At the DFT-LDA level, the (100) surface of K2CaBr4 in C2/m (18.3 Å film) shows a surface ionization energy of 6.1 eV.
According to HSE, the (210) SrCu₂S₂ surface in Pnma (outermost layer S, subsurface S and Sr, from the bulk band edges) has a surface ionization energy of 5.1 eV.
According to r²SCAN, a nanosheet of Sn₂SeTe (biaxial strain ε∥ = -2.4%) has an ionization energy of 3.8 eV.
At the r²SCAN level, the (-112) surface of Y11Nb3O24 in P1 (ending in O over 3 O, from the bulk band edges) shows a surface ionization energy of 6.5 eV.
According to HSE, the (100) Cs₂SnCl₂At₂ surface in I4/mmm (film 11.1 angstroms in thickness) has a surface ionization energy of 5.3 eV.
At the PBEsol+D3(BJ) level, a nanosheet of gamma′-gallium monoselenide in R-3m (1-layer) shows a surface ionization energy of 5.7 eV. As measured, GaSe (P-6m2) has a surface ionisation energy of 5.4 eV (ultraviolet photoemission in ultrahigh vacuum).
According to r²SCAN, the (10-10) stillwellite-type barium borophosphate surface (outermost layer a half-occupied layer of O, subsurface a half-occupied layer of O and BaP, from the bulk band edges) has a surface ionization energy of 7.2 eV.
At the r2SCAN+rVV10 level, the (11-20) MgZn₃Te₄ surface in P3m1 (film 8.7 angstroms in thickness) shows a surface ionization energy of 5.8 eV.
According to r²SCAN, the (100) facet of CaNb₂O₆ (calcium metaniobate) in Pbcn (outermost layer O, subsurface Nb, from the bulk band edges) has a surface ionization energy of 8.2 eV.
According to HSE, a (110) film of Cs2LiFeCl6 (about 14 Å thick, with Br for the outermost Cl) has an ionization energy of 6.8 eV.
According to HSE, the (001) AlTa₂O₆ surface in P4₂/mnm (outermost layer a half-occupied layer of AlO₂, subsurface TaO₂, from the bulk band edges) has a surface ionization energy of 3.9 eV.
According to r²SCAN, the (001) facet of LuNbO₄ (lutetium orthoniobate) in C2/m (film 6.7 angstroms in thickness) has a surface ionization energy of 7.5 eV.
According to r²SCAN, the (001) LiMnAs surface in P4/nmm has a surface ionization energy of 3.5 eV.
According to r2SCAN+rVV10, the (10-1) Sb₃AsSe₆ surface in P2₁/m (outermost layer Se, subsurface As, Se and Sb, from the bulk band edges) has a surface ionization energy of 4.9 eV.
According to r²SCAN, the (110) Y₃AsO₆ surface in Cmc2₁ (outermost layer O, subsurface As, from the bulk band edges) has a surface ionization energy of 4.6 eV.
According to HSE, the (100) surface of Ba3Zn6Si4TeO20 in C2/m (ending in 3 O over BaZn2Te, from the bulk band edges) has a surface ionization energy of 7.6 eV.
According to r²SCAN, the (10-11) LiMg₄Os₂H₁₃ surface in P6₃/mmc (outermost layer MgH, subsurface MgH₃, from the bulk band edges) has a surface ionization energy of 5.3 eV.
According to r2SCAN+U, the (010) BaMnFeF₇ surface in P2₁/c (outermost layer F, subsurface F and Mn, from the bulk band edges) has a surface ionization energy of 6.9 eV.
At the r2SCAN+rVV10 level, the (001) SrBiSe₂F surface in P2₁/m shows a surface ionization energy of 5.5 eV.
According to GGA-PBEsol, the (001) BaSn₂O₃ surface in Imma (film 5.1 angstroms in thickness) has a surface ionization energy of 4.3 eV.
At the HSE level, the (100) surface of tetragonal TlS in I4/mcm (ending in S over 2 Tl, from the bulk band edges) shows a surface ionization energy of 5.8 eV.
According to HSE, the (100) monoclinic monocalcium gallate surface (outermost layer a half-occupied layer of Ca, subsurface O, from the bulk band edges) has a surface ionization energy of 7.0 eV.
At the HSE level, the (0001) NiRhF₆ surface in R-3 (outermost layer Ni, subsurface 3 F, from the bulk band edges) shows a surface ionization energy of 11.3 eV.
At the HSE level, the (01-1) C₂H₇GdO₈S surface in P-1 (outermost layer O, subsurface H, from the bulk band edges) shows a surface ionization energy of 8.5 eV.